{"formula": "rhombohedral YMg", "sg": "#166", "xc": "LDA", "DOS within ~0.4 eV of EF [states/eV per atom]": 1.030}
{"formula": "Lu3InP", "sg": "Pm-3m", "xc": "optB88-vdW", "volume per atom [Å³/atom]": 26}
{"formula": "cubic sodium tetrathioantimonate", "sg": "#217", "xc": "PBE", "calculated density [g/cm3]": 2.78, "atomisation energy per atom [eV atom⁻¹]": 3.04}
{"formula": "CuGaSnS4", "sg": "I-4", "xc": "r2SCAN", "theoretical electronic band gap [eV]": 1.3}
{"formula": "aluminium nitride", "case": "-1% (0001) biaxial strain", "xc": "LAK", "average electron effective mass [m0]": 0.32}
{"formula": "cubic SrF2", "sg": "Fm-3m", "xc": "r2SCAN+rVV10", "lowest zone-center optical phonon frequency (negative if imaginary) [cm⁻¹]": 232.5}
{"formula": "triclinic LiPSO₆", "sg": "#1", "xc": "r2SCAN", "total magnetic moment per atom [μB/atom]": 0.0}
{"formula": "GeSi5C5Sn", "sg": "R3", "case": "+1% biaxial strain in the (0001) plane", "xc": "PBEsol", "directionally averaged hole effective mass (harmonic mean) [m0]": 0.622, "ΔE vs. the undeformed cell [meV/atom]": 3.440, "mean in-plane stress (negative in compression) [GPa]": 4.213}
{"formula": "half-Heusler zirconium nickel stannide", "sg": "#216", "xc": "PBE", "theoretical electronic band gap [eV]": 0.6, "expt.": "band gap = 0.66 eV (half-Heusler, single crystal, ARPES)"}
{"formula": "monoclinic Sr₂NiOsO₆", "sg": "#14", "xc": "r2SCAN", "total magnetic moment per atom [μB/atom]": 0.4}
{"formula": "LiFe4GaO8", "sg": "R3m", "xc": "r2SCAN", "calculated density [g/cm3]": 4.98, "atomisation energy per atom [eV atom⁻¹]": 5.08}
{"formula": "trigonal bismuth selenide bromide", "sg": "#156", "xc": "r2SCAN+rVV10", "volume per atom [Å³/atom]": 32}
{"formula": "cubic LuMgPtIn", "sg": "#216", "xc": "r2SCAN", "calculated density [g/cm3]": 11.00, "atomisation energy per atom [eV atom⁻¹]": 4.24, "N(EF) [per eV per atom]": 0.19}
{"formula": "rhombohedral ordered Ga₀.₂₅Sc₀.₂₅In₀.₅N", "sg": "#160", "xc": "PBEsol", "remark": "without LO-TO splitting", "highest-frequency Γ mode without LO–TO splitting [cm⁻¹]": 604}
{"formula": "rhombohedral Ca₃NbON₃", "sg": "#160", "xc": "r2SCAN+rVV10", "calculated density [g/cm3]": 4.05, "E_hull (compound itself excluded from the hull) [meV/atom]": 90, "atomisation energy per atom [eV atom⁻¹]": 5.66}
{"formula": "cristobalite-type boron arsenate", "case": "P = 6 GPa", "xc": "r2SCAN", "volume per atom [Å³/atom]": 10, "expt.": "BAsO4 (I-4) at ambient pressure: volume = 11.26 Å³/atom (diffraction)"}